We ran vdW-DF-cx on PbS4Ta2 [R-3m, no. 166] and found that its atomic volume is 20 Å³/atom.
When CaN2V2 [R-3m, no. 166] is calculated with DFT (r2SCAN), the magnetic moment is 0.0 μ_B/atom.
When BiPbPt2 [P-6m2, no. 187] is calculated with DFT (r2SCAN), the magnetic moment is 0.0 μ_B/atom.
We ran DFT (PBE) on SnCdSSe [Pmm2] (remark: doubtful) and found that its relative permittivity ε_r (electronic contribution, averaged over directions) is 8.326 and its mean long-wavelength refractive index is 2.886.
When Cl6PdRe [P21/c, no. 14] is calculated with r2SCAN+rVV10, the ρ is 4.46 g/cm³ and the cohesive energy E_c is 3.34 eV atom⁻¹.
When dicalcium plumbide (Ca2Pb) [Pnma, no. 62] is calculated with r2SCAN+rVV10, the ρ is 4.97 g/cm³, the ΔE vs. competing phases is -98 meV/atom and the cohesive energy E_c is 3.22 eV atom⁻¹.
We ran DFT-LDA on Nowotny–Juza lithium zinc phosphide (-1.5% uniaxial strain along [001]) and found that its atomic volume is 14 Å³/atom. As measured, unstrained LiZnP (F-43m) has a volume of 16.08 Å³/atom (diffraction).
When CuRhTi2 [P4/mmm, no. 123] (on the lattice of RhCuAl2) is calculated with WC, the calculated band-gap energy is 0.0 eV.